Calculations on MgFe2(PO4)2 (space group P1) with r2SCAN+U yield a Neel temperature of 14 K, a mean field temperature of 23 K, a Curie Weiss temperature of -7.5 K, a magnon bandwidth of 4.1 meV, a fastest magnon speed of 1.2 km/s and a slowest magnon speed of 0.36 km/s.

With r2SCAN + spin-orbit coupling, we obtain for ordered Sc2Se2.5S0.5 (space group C2/m) (remark: The undoped crystal's own electrons and holes change the coefficient by 10 μV/K or more up to 10²⁰ per cm³ at 300 K, up to 10²⁰ at 600 K and up to 10²¹ at 900 K, and the second set's often at heavier doping and lower temperature too. Those values, of which some even have their sign reversed, hang on the overlap, and on giving electrons and holes the same relaxation time. r2SCAN can close a real gap. HSE06 gives these bands a gap of 0.40 eV) a undoped conductivity over relaxation time (300 K) of 4.3 ×10¹⁸ per Ω m s, a undoped conductivity over relaxation time (600 K) of 7.3 ×10¹⁸ per Ω m s and a undoped conductivity over relaxation time (900 K) of 11 ×10¹⁸ per Ω m s.

Calculations on F on Se's site in Zn4Te3Se (space group P-43m) with DD-RSH-CAM yield a transition level above valence band (+1/-1) of 1.67 eV and a transition level below conduction band (+1/-1) of 0.86 eV.

With r2SCAN+rVV10, we obtain for Tl2ScP2S7 (space group C2) a theoretical least direct gap with spin-orbit coupling of 2.11 eV.

Calculations on ZnMoF6 (space group C2/m) with r2SCAN+U+rVV10 yield a layer thickness between outermost nuclei of 2.48 Å, a layer spacing in the crystal of 4.05 Å and a shortest contact between layers of 2.82 Å.

Calculations on Ho4Ni13C4 (space group Cmmm) with DFT-r2SCAN yield a states at the Fermi level per eV per atom of its element (Ho 5d) of 0.25, a states at the Fermi level per eV per atom of its element (Ni 3d) of 0.51 and a states at the Fermi level per eV per atom of its element (C 2p) of 0.24.

Calculations on CaNi5As3 (space group Cmcm) with DFT-r2SCAN yield a unscreened plasma energy of free electrons of 2.56 eV, a least unscreened plasma energy over polarisations of 2.23 eV, a lowest plasmon of 17.59 eV, a plasmonic quality −ε1/ε2 at 633 nm of 0.24, a sunlight absorbed by an opaque piece of 43 % and a daylight through a 10 nm film of 32 %.

Calculations on Pd3Ag4Au4 (space group Immm) with DFT-r2SCAN yield a plasma frequency of 6.49 eV, a rms Fermi velocity of 9.67 ×10⁵ m/s, a resistivity times mean free path of 11.7 ×10⁻¹⁶ Ω m², a lowest plasma frequency of 5.90 eV, a highest plasma frequency of 7.31 eV and a resistivity times mean free path along best axis of 8.45 ×10⁻¹⁶ Ω m².

With r2SCAN+rVV10 with HSE06 band edges, we obtain for the δ-Ni2Si(101)/hexagonal MnTe(0001) contact (remark: this method failed a lab check: a barrier's change between two metals on one substrate) an electron barrier of 0.99 eV and a hole barrier of 0.07 eV.

With DFT-r2SCAN, we obtain for La4InGa2 (space group R-3m) a reflectance (450 nm) of 60 %, a reflectance (550 nm) of 55 %, a reflectance (633 nm) of 55 % and a reflectance (650 nm) of 56 %.

Calculations on Ba3FeTa2O9 (space group P-3m1) (-1.5% biaxial strain in the (0001) plane) with DFT-PBEsol yield a volume of 13.2 Å³/atom.

With SCAN, we obtain for In4P2BiSb (space group Pmm2) (-1.5% uniaxial strain along [100]) a volume of 30.3 Å³/atom.

Calculations on Ru2As3P (space group Pm) with r2SCAN + spin-orbit coupling (remark: The undoped crystal's own electrons and holes change the coefficient by 10 μV/K or more up to 10¹⁸ per cm³ at 600 K and up to 10²⁰ at 900 K, and the second set's often at heavier doping and lower temperature too. Those values hang on the gap, and on giving electrons and holes the same relaxation time. r2SCAN usually makes a gap too narrow. HSE06 gives these bands a gap of 0.84 eV) yield a undoped Seebeck coefficient (third, 300 K) of 234 μV/K, a undoped Seebeck coefficient (third, 600 K) of 144 μV/K and a undoped Seebeck coefficient (third, 900 K) of 120 μV/K.

With HSEsol, we obtain for ordered Mg0.8Cd0.2Te (space group I-4) a theoretical least direct gap of 2.90 eV, a theoretical band gap with spin-orbit coupling of 2.60 eV, a density of 4.24 g/cm³ and an energy above competing phases of 2 meV/atom.

With DFT-r2SCAN, we obtain for ordered Mg0.8Zn0.2O (space group C2/m) a highest phonon frequency of 693 cm-1, a highest longitudinal phonon frequency at gamma of 693 cm-1, a mean phonon frequency of 375 cm-1, a Debye temperature of the mean phonon frequency of 719 K, a widest phonon gap of 0 cm-1 and a zero point energy of 69.7 meV/atom.

With DFT-r2SCAN, we obtain for Zr3NiPdAuZn3 (space group P-6) an interband ε2 (0.5 eV) of 78, an interband ε2 (0.75 eV) of 33, an interband ε2 (1 eV) of 26, an interband ε2 (1.25 eV) of 24, an interband ε2 (1.5 eV) of 25 and an interband ε2 (2 eV) of 29.

With r2SCAN with HSE06 band edges, we obtain for Mn on Zn's site in BaZn2(PO4)2 (space group P21/c) (site 4e at 0.43 0.07 0.71, in the growth that favours it most) a formation energy with Fermi level at valence band top (charge +2) of -3.11 eV and a formation energy with Fermi level at valence band top (charge +1) of -2.29 eV.

With DFT-r2SCAN, we obtain for NiPd5Se8 (space group F-43m) a unscreened plasma energy of free electrons of 2.94 eV, a lowest plasmon of 19.18 eV, a plasmonic quality −ε1/ε2 at 633 nm of 0.49, a sunlight absorbed by an opaque piece of 40 %, a daylight through a 10 nm film of 33 % and a mean interband ε2 from 800 to 2500 nm of 39.

Calculations on the point defect Cl_F (site 2 of 3) in Pd2F5 (space group P-1) (1 in 20) with AM05 yield a density of states within about 0.4 eV of the Fermi level of 0.509 states/eV per atom.

Calculations on the (111) surface plane of SrY2Al2Ge2Te3 (space group Cm) with r2SCAN+rVV10 yield a surface energy of 0.71 J/m2.

With r2SCAN+rVV10, we obtain for Ba3PtSe2 (space group Immm) an electrons per atom (filled shells, Ba 5p) of 6.0, a band centre from the valence band top (filled shells, Ba 5p) of -11.83 eV, an electrons per atom (filled shells, Pt 5d) of 9.7, a band centre from the valence band top (filled shells, Pt 5d) of -0.56 eV, an electrons per atom (filled shells, Se 4p) of 5.4 and a band centre from the valence band top (filled shells, Se 4p) of -0.82 eV.

With BEEF-vdW, we obtain for NaLiZnS2 (space group P3m1) a theoretical band gap of 1.91 eV. Experimentally, NaLiZnS2 (alloy, P-3m1) has a band gap of 3.41 eV (UV-Vis transmission).

With DFT-r2SCAN, we obtain for Ti2Ru (space group I4/mmm) a permittivity at 633 nm (ε1) of 14 and a permittivity at 633 nm (ε2) of 35.

With DFT-r2SCAN, we obtain for Ag3ZnAl4 (space group Immm) a unscreened plasma energy of free electrons of 6.08 eV, a least unscreened plasma energy over polarisations of 5.98 eV, a lowest plasmon of 12.60 eV, a plasmonic quality −ε1/ε2 at 633 nm of 0.36, a sunlight absorbed by an opaque piece of 29 % and a daylight through a 10 nm film of 12 %.

With r2SCAN+U+rVV10, we obtain for CsScCrCl6 (space group C2) a hole mass (at 13° from a) of 41 m_e and a hole mass (along b) of 46 m_e.

Calculations on K3ZrSe3 (space group C2/m) with DFT-HSE06 yield a theoretical least direct gap of 1.12 eV and a theoretical band gap with spin-orbit coupling of 1.03 eV.

With DFT-r2SCAN, we obtain for Pt5AlP (space group P4/mmm) an energy of formation of -0.66 eV/atom.

Calculations on Ba2PbThO6 (space group P21/c) with DFT-r2SCAN yield an energy of formation of -2.79 eV/atom.

With DFT-r2SCAN, we obtain for Nb3Rh2Pd (space group P4/mmm) an interband ε2 (3 eV) of 18 and an interband ε2 (5 eV) of 13.

Calculations on AsTeSe (space group C2/m) with DFT-HSE06 yield a theoretical band gap of 0.65 eV.

Calculations on Mn3Fe3PdNi (space group Cmcm) with DFT-PBEsol yield a longest distance from Ni to its first shell of neighbours of 2.439 Å.

Calculations on Ba3PtAu (space group C2/m) with DFT-r2SCAN yield an electrons per atom (filled shells, Ba 5p) of 6.0, a band centre from the Fermi level (filled shells, Ba 5p) of -14.28 eV, an electrons per atom (filled shells, Pt 5d) of 9.5, a band centre from the Fermi level (filled shells, Pt 5d) of -2.75 eV, an electrons per atom (filled shells, Au 5d) of 9.8 and a band centre from the Fermi level (filled shells, Au 5d) of -4.66 eV.